{"formula": "rhombohedral ordered In0.5Ga0.5S", "sg": "No. 160", "xc": "rev-vdW-DF2", "density [g/cc]": 4.29, "energy above the convex hull of competing phases [meV per atom]": 37}
{"formula": "orthorhombic Cu3SeTe2", "sg": "No. 59", "xc": "r²SCAN+rVV10, from the optical spectrum", "Drude plasma frequency [eV]": 3.88}
{"formula": "CsFeO2", "sg": "P212121", "case": "transition: Néel", "xc": "r²SCAN+U fit to orders, Monte Carlo", "T_N (fit to magnetic configurations) [K]": 849}
{"formula": "ZnC2PH6F", "sg": "P21/c", "xc": "r²SCAN+rVV10", "formation energy from the elements [eV/atom]": -0.51}
{"formula": "rhombohedral Al3IrZr2", "sg": "No. 166", "xc": "DFT (r2SCAN)", "density [g/cc]": 7.41, "E_coh per atom [eV/atom]": 5.71, "total DOS at the Fermi energy [per eV per atom]": 0.51}
{"formula": "cubic thallium manganese chloride", "xc": "r²SCAN+U+rVV10", "density [g/cc]": 4.89, "energy above the convex hull of competing phases [meV per atom]": 16, "experiment": "TlMnCl3 (phase not stated): density 4.74 g/cm³ (297 K, immersion in n-dodecane)"}
{"formula": "LiTiVO4", "sg": "Imma", "xc": "DFT (r2SCAN)", "density [g/cc]": 3.92, "E_coh per atom [eV/atom]": 6.08}
{"formula": "tetragonal bismuth nickel manganese oxide", "sg": "No. 87", "xc": "DFT (PBE)", "largest site-resolved magnetic moment [Bohr magnetons]": 2.55, "net magnetization [T]": 0.50, "min(E_non-FM) − EFM [meV per magnetic atom]": 0.0, "experiment": "Bi2NiMnO6 (monoclinic rock-salt ordered double perovskite, C2): saturation moment per atom 0.41 μB (ceramic, 5 K, SQUID magnetometry)"}